When TiTa4C5 (I4/mmm) is calculated with r2SCAN, the spectral width of the hyperbolic region is 0.00 eV, the chroma in the L*a*b* color space is 17, the CIE L* is 71, the a* (redness/greenness) is 7, the CIE b* is 15 and the plasma energy (minimum over polarisation directions) is 7.14 eV.

When tetragonal ordered PbZr0.5Ti0.5O3 (P4mm) (P4mm ordering, 67% unlike pairs) is calculated with r2SCANh (remark: doubtful: it includes the strain energy of another functional's geometry), the configurational energy (I4mm ordering taken as zero) is -13.44 meV/atom.

When In3AlSb4 (Pm) is calculated with PBE, the shortest Al–neighbor distance in the first coordination shell is 2.714 angstrom and the distance from aluminum to the furthest atom in its first coordination sphere is 2.759 angstrom.

We ran PET-OMAD-S (machine-learned potential) on tetragonal MgHg2S3 (I-4m2) and found that its lowest q = 0 optical phonon frequency ν_opt (minus sign if imaginary) is 24.88 1/cm, its average κL at 300 K is 1.276 W m⁻¹ K⁻¹, its phonon thermal conductivity perpendicular to the c-axis at 300 K is 1.543 W m⁻¹ K⁻¹ and its isotropic average of the lattice thermal conductivity tensor at 300 K in the absence of isotopic disorder is 1.289 W m⁻¹ K⁻¹.

We ran SevenNet-l3i5 (machine-learned potential) on BaSc2HfO6 (R32) and found that its formation energy from the elements is -3.2 eV per atom.

When PbGe5Te6 (P3m1) is calculated with r2SCAN+rVV10, the total magnetic moment per atom is 0.0 μB per atom.

When cubic VCl2 (Fd-3m) is calculated with r2SCAN+rVV10, the total magnetic moment per atom is 0.0 μB per atom.

When Sn (I41/amd) is measured, the volume is 27.06 Å³/atom (298 K, diffraction). We ran r2SCAN on Sn (Pm-3m) and found that its V/N is 29 Å^3/atom.

We ran PBEsol on tetragonal Sc2InN3 (I4/mmm) (+1.2% axial strain in the [001] direction) and found that its computed E_gap is 0.4 eV.

We ran r2SCAN on cubic Cu3Ru4O12 (Im-3) and found that its formation energy from the elements is -1.0 eV per atom.

We ran r2SCAN+rVV10 on a (001) slab of orthorhombic NaTh4Ni4 (Pmmn) and found that its surface energy is 0.3 J/m2.

We ran r2SCAN+rVV10 on Hg2CdO2(SO4) (P-1) and found that its total magnetic moment per atom is 0.0 μB per atom.

When LiCu3Ga2 (P-3m1) is calculated with r2SCAN, the formation energy from the elements is -0.2 eV per atom.

We ran r2SCAN on hexagonal Os2SiB2 (P63/mmc) and found that its V/N is 11 Å^3/atom.

We ran r2SCAN on tetragonal SrSnAs (P4/nmm) and found that its line resistivity at 8 nm linewidth and 300 K (square cross-section, r2SCAN) is 69.6 μΩ-cm.

We ran PBEsol on trigonal YScGaN3 (P3m1) ((0001) plane strained biaxially by -2.25%, remaining dimensions unchanged) and found that its hole eff. mass (directional harmonic avg.) is 0.602 mₑ, its strain-induced change in total energy is 19.58 meV/atom and its avg. in-plane stress (+ = tension) is -12.16 GPa.